First-principles data

Formula & Symmetry & Case & Theory & Remark & Result & measured \\
\hline
AlMnCr2 & P4mm & - & r2SCAN & - & principal component of the electric field gradient at the manganese site -2.44 ×10²¹ V/m²; asymmetry parameter of the electric field gradient at Mn 0.00; magnitude of the Mn quadrupole coupling constant 19.5 MHz; highest Mn NQR frequency 5.84 MHz; principal component of the electric field gradient at the aluminum site -0.60 ×10²¹ V/m²; asymmetry parameter of the electric field gradient at Al 0.00 & - \\
thortveitite (Sc2Si2O7) & C2/m & zirconium on the scandium site & r²SCAN with HSE06 band edges & further charges may be stable & ε(1+/0) − E_v 5.32 eV; E_c − ε(1+/0) 1.07 eV & - \\
AlYSe3 & Cmc21 & - & r²SCAN+rVV10 & - & volume 27.4 Å3/atom & - \\
MnCr2Se6 & C2/m & - & r²SCAN+rVV10 & - & principal component of the electric field gradient at the manganese site 0.14 ×10²¹ V/m²; asymmetry parameter of the electric field gradient at Mn 0.49; magnitude of the Mn quadrupole coupling constant 1.12 MHz; highest Mn NQR frequency 0.323 MHz; principal component of the electric field gradient at the chromium site -0.54 ×10²¹ V/m²; asymmetry parameter of the electric field gradient at Cr 0.31 & - \\
DySr3O4 & C2/m & - & r²SCAN+rVV10 & - & modulus of rigidity 72 GPa; tensile modulus 177 GPa & - \\
Pnna GeAsSe(001) on I4/mmm Ca4P2O(001) & - & - & r²SCAN+rVV10 with HSE06 band edges & - & valence band step from Ca4P2O to GeAsSe -1.17 eV; conduction band step from Ca4P2O to GeAsSe -0.933 eV & - \\
NaVNH3O3 & P63 & - & r2SCAN & - & E(VB) − E(VB−1) 0.00 eV & - \\
HfPd3Ga2 & P-3m1 & - & r2SCAN & - & imaginary part of the dielectric constant due to interband transitions at 3 eV 11; imaginary part of the dielectric constant due to interband transitions at 5 eV 8.8 & - \\
CsCaInBr6 & P312 & - & r²SCAN+rVV10 & - & energy above the convex hull 48 meV/atom; E_coh per atom 3.28 eV/atom; ρ 3.57 g/cc & - \\
Sn7GeAs8Se8 & P2 & at 3 GPa & DD-r²SCANH & - & computed bandgap energy 1.57 eV & - \\
InRuCa & Pnma & - & MACE-MPA-0 (machine-learned potential) & - & ΔH_f -0.07 eV/atom & - \\
TiAlCa2Si2O9F & P1 & - & r2SCAN & - & electron effective mass along b 1.5 m_e & - \\
Ta2Ti4Ge3C3 & C2/c & - & r2SCAN & - & N(E_F) including spin-orbit coupling 0.39 per eV per atom & - \\
FePd8Ag2 & C2/m & - & r2SCAN & - & net magnetic moment μ 0.51 Bohr magnetons per atom & - \\
L12 Pt3Cr & - & - & MVS & - & density of states within about 0.2 eV of the Fermi energy 1.263 states/eV per atom; mean Fermi velocity ⟨v_F⟩ 3.395 10⁵ m/s; spin polarization near the Fermi level 47.33 %; maximum spin magnetic moment on a single atom 3.271 μB & ordered moment 2.88 μB (for Cr, polarized neutron diffraction) \\
AcCl3(10-10) surface & P63/m & top layer Cl, then Cl and Ac & r²SCAN+rVV10 & - & specific surface energy 0.31 J/m² & - \\